[r²SCAN] monoclinic NbTe2 (C2/m), Mg substituting for Nb (site 2 of 2), 1 in 9: cell length a = 15.02 angstrom, b-axis length = 3.747 angstrom, cell parameter along the c axis = 9.542 angstrom, mean distance between the dopant and its 6 nearest neighbours = 2.869 angstrom, ΔV/V (per-atom volumes) = 1.346 %
[GW (G₀W₀@r2SCAN)] PbSb2O6-type SrSb2O6 (P-31m): calculated energy band gap = 5.68 eV; vs measured: band gap 5.0 eV (powder, optical)
[r²SCAN] ZrPd6Ag (P4/mmm): free-carrier plasma energy without interband screening = 4.67 eV, minimum principal-axis bare plasma energy ħω_p,min = 3.92 eV, lowest plasmon energy ħω_pl = 8.77 eV, fraction of incident sunlight absorbed by an opaque specimen = 41 %, VLT (10 nm film) = 11 %, hyperbolic bandwidth = 0.00 eV
[PET-MAD-S 1.6 (machine-learned potential)] BaSe2 (I4/mcm): volume per atom = 31.7 Å³/atom; vs measured: BaSe2 (C2/c): volume 33.10 Å³/atom (diffraction)
[r²SCAN] LaYAgIn (F-43m): Im ε_inter at ħω = 0.5 eV = 28, Im ε_inter at ħω = 0.75 eV = 69, Im ε_inter at ħω = 1 eV = 29, Im ε_inter at ħω = 1.25 eV = 26, Im ε_inter at ħω = 1.5 eV = 23, Im ε_inter at ħω = 2 eV = 16
[r2SCAN with HSE06 band edges] Sr2NF (Fd-3m), Li on Sr's site (remark: further charges may be stable): zero-phonon line (ZPL) for electron capture at q = 0 = 1.69 eV, structural relaxation energy after a defect of charge 0 captures an electron = 0.57 eV, average phonon energy for electron capture in charge state 0 = 43 meV, lower bound on the HR factor for electron capture at charge 0 = 13.3, classical activation energy for non-radiative electron capture by a centre of charge 0 = 0.54 eV, PL band maximum ħω_max for radiative capture of a CBM electron in charge state 0 = 1.11 eV
[r²SCAN] Cs4NbO4 (I-4): main component V_zz of the oxygen EFG tensor = -0.15 10²¹ V/m², oxygen quadrupole asymmetry parameter = 0.42, ¹⁷O quadrupole coupling constant C_Q = 0.094 MHz
[r²SCAN] CuMnSe2 (P-4m2): free-carrier plasma energy without interband screening = 3.51 eV, minimum principal-axis bare plasma energy ħω_p,min = 3.24 eV, lowest plasmon energy ħω_pl = 1.68 eV, spectral width of the transmission window above the plasmon = 0.61 eV, fraction of incident sunlight absorbed by an opaque specimen = 59 %, VLT (10 nm film) = 85 %
[r2SCAN+rVV10] MgCdZn2Te4 (I-4): net spin moment = 0.00 Bohr magnetons per atom
[r2SCAN+U shifted to the HSE06 gap] CoSbAsO6 (P-31c): direct absorption edge (α = 1 μm⁻¹) = 4.08 eV, calculated energy difference ΔE (absorption onset minus band gap) = 0.53 eV, direct absorption edge (α = 10 μm⁻¹) = 5.00 eV, direct contribution to the absorption coefficient at 589 nm = 0.00 per μm, ideal PCE at 0.5 μm absorber thickness (direct transitions only) = 0.0 %
[r²SCAN] Cr5Ga (Cmmm): logarithmic volume derivative of the magnetic moment = 1.43, bulk modulus −V(∂P/∂V) = 110 GPa
[r²SCAN] KBa4Sb3O12 (Im-3m): energy above the convex hull = 14 meV/atom, E_coh = 4.84 eV atom⁻¹, calculated density = 6.33 g cm⁻³, formation energy per atom including spin-orbit coupling = -2.298 eV atom⁻¹
[PBEsol+DMFT at 600 K with a fixed double counting] LaThCo4B4 (P4/mmm), double counting: fixed, bands: pbesol, kelvin: 600: magnetic-ion contribution to the states at the poorer edge of the DMFT gap (0 if there is no gap or a wide band sets it) = 0.00 %
[r²SCAN] amorphous silicon calcium boron oxide (Ca/(Si+Ca+B) = 0.23, B/(Si+Ca+B) = 0.13) (remark: a learned potential made the glass): zero-frequency dielectric constant = 5.669
[r²SCAN] L12 ScGa3 (Pm-3m): Im ε_inter at ħω = 0.5 eV = 26, Im ε_inter at ħω = 0.75 eV = 12, Im ε_inter at ħω = 1 eV = 13, Im ε_inter at ħω = 1.25 eV = 28, Im ε_inter at ħω = 1.5 eV = 45, Im ε_inter at ħω = 2 eV = 38
[r²SCAN] ThCr2Si2-type SmCo2Si2: Sm 5d PDOS at E_F (states/eV/Sm atom) = 0.49, Co 3d PDOS at E_F (states/eV/Co atom) = 0.62, Si 3p PDOS at E_F (states/eV/Si atom) = 0.18
[r2SCAN+rVV10 with HSE06 band edges] trigonal Ge2Sb2Te5, vacancy on the Te sublattice (VTe), Wyckoff 2d, x = 1/3, y = 2/3, z = 0.41, chemical potentials most favourable to this defect (remark: further charges may be stable): formation energy (E_F = E_g/2) = 1.11 eV
[r2SCAN+SOC] La(OH)Se (P21/m): VB spin splitting = 0.00 meV, valence-band spin-splitting strength α_v = 0.00 eV Å, CB spin splitting = 0.00 meV, spin-splitting parameter α of the conduction band = 0.00 eV Å
[r²SCAN] BaPdZn2 (Cmcm): volume per atom = 23.5 Å³/atom
[r2SCAN-L] Ca2ZnNi2 (C2/m): DOS near E_F (about ±0.4 eV) = 0.549 states/eV per atom
[r²SCAN] AgRhSe2 (P63/mmc): K/G = 4.40, P-wave velocity V_P = 3.92 km s⁻¹, sound velocity v_T (shear mode) = 1.64 km s⁻¹, Debye velocity = 1.85 km s⁻¹, Debye temperature (Θ_D) = 196 K, minimum phonon thermal conductivity = 0.50 W m-1 K-1
[r²SCAN] Zr3Ni4Ge2 (P-62m): magnitude of the Ge quadrupole coupling constant = 24.0 MHz, highest-frequency Ge NQR line = 4.00 MHz
[r²SCAN] MoAl2 (Pmmn), in the TiAl2 lattice: DOS near E_F (about ±0.2 eV) = 0.537 states/eV per atom, direction-averaged Drude plasma frequency = 5.026 eV, ρ × λ (directional average) = 12.02 10⁻¹⁶ Ω m²
[r2SCAN-L] Cu2CrS4 (I-42m), nanosheet, 2-layer: valence band maximum below the vacuum level = 5.48 eV